First-principles data

DFT (PBEsol) gives MnCo4Ga3 [R-3m] (-2.4% biaxial strain in the (0001) plane) a net magnetic moment μ of 0.6 μ_B/atom.

r2SCAN+rVV10 gives Cs2NpBr4F2 [C2/m] a net magnetic moment μ of 0.3 μ_B/atom.

r2SCAN+U predicts that As2 Bi1 Fe1 O8 [I-4m2] has a net magnetic moment μ of 0.0 μ_B/atom.

r2SCAN+U predicts that Ag3 Cl6 Mn1 [P21/c] has a net magnetic moment μ of 0.4 μ_B/atom.

r2SCAN+rVV10 predicts that Br10 Co1 La6 [P-1] has a net magnetic moment μ of 0.0 μ_B/atom.

DFT (r2SCAN) predicts that FeZn2 [I41/amd] has a net magnetic moment μ of 0.9 μ_B/atom.

r2SCAN+U gives FeCrO3 [Pnma] a net magnetic moment μ of 0.0 μ_B/atom.

DFT (r2SCAN) predicts that As2 Ni1 U1 [P4/nmm] has a net magnetic moment μ of 0.0 μ_B/atom.

r2SCAN+rVV10 predicts that MoBr3 (molybdenum tribromide) [R-3c] (remark: not the ground state) has a net magnetic moment μ of 0.8 μ_B/atom.

DFT (r2SCAN) predicts that Al2 Nd1 O6 Y1 [P21/m] (remark: 4f moments left out) has a net magnetic moment μ of 0.0 μ_B/atom.

DFT (r2SCAN) gives LaNiSi [I41md] a net magnetic moment μ of 0.0 μ_B/atom.

r2SCAN+U gives Cu1 Ir2 O6 [P42/mnm] a net magnetic moment μ of 0.0 μ_B/atom.

r2SCAN+U gives Cr2 O8 Sr3 Y1 [P1] a net magnetic moment μ of 0.0 μ_B/atom.

DFT (r2SCAN) predicts that Pd1 U1 Zn4 [F-43m] has a net magnetic moment μ of 0.5 μ_B/atom.

HSE12s predicts that NiPSe3 [C2/m] (+3.6% biaxial strain in the (001) plane) (remark: not the ground state) has a net magnetic moment μ of 0.4 μ_B/atom.

r2SCAN+U gives Bi1 Ce1 Cl2 O2 [P4mm] a net magnetic moment μ of 0.2 μ_B/atom.

DFT (r2SCAN) predicts that Bi6 Ga1 O12 [R-3] has a net magnetic moment μ of 0.1 μ_B/atom.

DFT (r2SCAN) predicts that Mn3 Rh13 [Amm2] has a net magnetic moment μ of 0.0 μ_B/atom.

DFT-LDA gives the (0001) facet of Np1 Pd3 [P63/mmc] (film 7.1 angstroms in thickness) a net magnetic moment μ of 0.8 μ_B/atom.

hybrid DFT (HSE06) gives SmSF [P4/nmm] (at 12 GPa) a net magnetic moment μ of 1.7 μ_B/atom.

DFT (r2SCAN) gives Ni1 S1 Te1 [Pmn21] a net magnetic moment μ of 0.0 μ_B/atom.

hybrid DFT (HSE06) gives Y3MoO6 [R-3] a net magnetic moment μ of 0.3 μ_B/atom.

DFT (r2SCAN) gives Ga1 N1 Sb1 Sc4 [Cmcm] a net magnetic moment μ of 0.1 μ_B/atom.

DFT (r2SCAN) gives Ir4 Ni1 [I4/m] a net magnetic moment μ of 0.2 μ_B/atom.

DFT (PBEsol) predicts that Co2 Ge1 Mn2 Si1 [P-6m2] (superlattice with a 1 + 1 repeat) has a net magnetic moment μ of 0.9 μ_B/atom.

r2SCAN+rVV10 predicts that Cs1 Cu8 [P-3m1] has a net magnetic moment μ of 0.0 μ_B/atom.

r2SCAN+U gives Bi1 O5 P1 V1 [P-1] a net magnetic moment μ of 0.0 μ_B/atom.

DFT (r2SCAN) predicts that Hf1 In1 Ir1 O6 [P42nm] has a net magnetic moment μ of 0.0 μ_B/atom.

DFT (r2SCAN) gives As6 O12 V1 [R-3] a net magnetic moment μ of 0.0 μ_B/atom.

r2SCAN+rVV10 gives Au3 Sb1 Se4 [C2/c] a net magnetic moment μ of 0.0 μ_B/atom.

DFT (r2SCAN) predicts that Ge1 Pd1 Zr1 [Pnma] has a net magnetic moment μ of 0.0 μ_B/atom.

Experimentally, CoPt (P4/mmm) has a net moment of 1.2 μB/atom. LDA (VWN) gives L10 CoPt [P4/mmm] a net magnetic moment μ of 1.1 μ_B/atom.